Experimental results

formula, source, unit cell volume [Å³]
"VSi2 (C40, P6422, 9 atoms per cell, single crystal, single-crystal X-ray diffraction)", lab-measured, 115
"RbSmMo2O8 (Pbcn, 48 atoms per cell, 300 K, diffraction)", lab-measured, 778
"CuAlGeSe4 (I-4, 14 atoms per cell, 295 K, powder X-ray diffraction)", lab-measured, 331
"ZnS (wurtzite, P63mc, Z = 2)", lab-measured, 79
"GaP (zincblende, F-43m, 8 atoms per cell, 298 K)", lab-measured, 164
"Pa (α, tI2, I4/mmm, 2 atoms per cell, 298 K)", lab-measured, 50
"Dy (hcp, P63/mmc, 2 atoms per cell, 298 K, average of several determinations)", lab-measured, 63
"Ag3NSeO3 (α, R3c, hexagonal axes, Z = 6)", lab-measured, 705
"C10H12N2O7 (P1, Z = 1, 298 K, diffraction)", lab-measured, 289
"KNiF3 (perovskite, Pm-3m, Z = 1, cubic or pseudocubic cell)", lab-measured, 65
"GaI3 (P21/c, Z = 4, diffraction)", lab-measured, 657
"Cd2As2O7 (C2/m, Z = 2, 293 K, diffraction)", lab-measured, 298
"Fe3C (Pnma, Z = 4, 160 K, diffraction)", lab-measured, 155
"Yb2AlSi2 (P4/mbm, Z = 2, diffraction)", lab-measured, 193
"C17H23NO4 (P1, 45 atoms per cell, 293 K, diffraction)", lab-measured, 387
"C14H8O6U (C2/m, Z = 2, 293 K, diffraction)", lab-measured, 673
"Cu4AgAs3O12 (C2/c, Z = 4, diffraction)", lab-measured, 974
"Ba2HoB2ClO6 (P21/m, 24 atoms per cell, diffraction)", lab-measured, 384
"CuAsS (Pnma, Z = 4, 298 K, diffraction)", lab-measured, 232
"Li2GaPt (F-43m, Z = 4, diffraction)", lab-measured, 224
"Cu2ZnSnSe4 (I-4, Z = 2)", lab-measured, 366
"RbUCrH3O8 (P21/c, 56 atoms per cell, 296 K, diffraction)", lab-measured, 802
"MoP (P-6m2, 2 atoms per cell)", lab-measured, 29
"PtAs2 (cP12, Pa-3, 12 atoms per cell)", lab-measured, 213